Simulation summary

When VMn₂Fe₅ in #139 is calculated with r²SCAN, the bare conduction-electron plasma energy Ep is 3.84 eV, the minimum unscreened plasma energy over polarizations is 3.18 eV, the energy of the lowest plasmon mode is 9.23 eV, the plasmonic quality factor −ε1/ε2 at 633 nm is 0.01, the solar absorptance of an opaque sample is 39 % and the T_vis of a 10 nm film is 20 %. We ran HSE06 on CuSnBi in #216 and found that its computed Eg (with SOC) is 0.00 eV. When InNb6Te8 in P-3 is calculated with r²SCAN, the E_f is -0.51 eV atom⁻¹. When CoInTiS₃ in #11 (T = 300 K) is calculated with r2SCAN+rVV10, the a-axis lattice thermal conductivity of a single 100 nm grain is 0.44 W/(m·K), the lattice thermal conductivity along the b axis within a single 100 nm grain is 2.5 W/(m·K) and the lattice thermal conductivity κL of an individual 100 nm crystallite along the c axis is 0.59 W/(m·K). When cristobalite-like germanium(IV) selenide in #122 is calculated with r2SCAN and r2SCAN+rVV10 (remark: signs depend on the cell's orientation), the r41^el is -4.76 pm/V and the r63^el is -5.06 pm/V. When BaCuTe₂O₇ in #40 is calculated with r²SCAN, the separation of the two highest valence bands in the VBM spin channel is 0.01 eV. When ordered Ga₀.₂Al₀.₈Sb in #44 is calculated with Boltzmann equation in the hybrid HSE06, the wave-like tunneling fraction of κL at room temperature from the Boltzmann transport equation with HSE06 is 0.46 %, the ratio of maximum to minimum directional lattice thermal conductivity at room temperature from the Boltzmann transport equation with HSE06 is 1.32, the HSE06 Boltzmann-transport lattice thermal conductivity κl along the poorest-conducting direction at room temperature is 33.96 W/(m·K), the average phonon linewidth-to-frequency ratio at room temperature from the Boltzmann transport equation with HSE06 is 0.29 %, the HSE06-BTE ⟨κl⟩ at room temperature is 39.33 W/(m·K) and the directionally averaged HSE06 κL at room temperature with 20 nm grains is 3.98 W/(m·K). When AgCuSbO4 in Imma is calculated with r2SCAN+U, the μ_Cu is 0.67 μ_B. When Nb3AsTe3 in P63/m is calculated with r²SCAN, the electrical resistivity along the a axis at room temperature is 220 micro-ohm cm and the resistivity parallel to c at room temperature is 78 micro-ohm cm. When ordered InP₀.₅As₀.₂₅Sb₀.₂₅ in #156 is calculated with r²SCAN, the lowest zone-centre optic mode frequency (negative when imaginary) is 32.00 cm^-1. We ran r2SCAN+rVV10 on PdCrSe4 in P2/m (spins alternating (001) planes) and found that its average DOS within approximately ±0.4 eV of the Fermi level is 0.406 states/eV per atom and its largest local spin magnetic moment μ_spin is 2.949 μ_B. When magnesium dititanate (MgTi₂O₅) in #15 is calculated with r²SCAN, the average volume per atom is 10.5 Å³/atom. As measured, MgTi2O5 (Cmcm) has a volume of 11.37 Å³/atom (diffraction).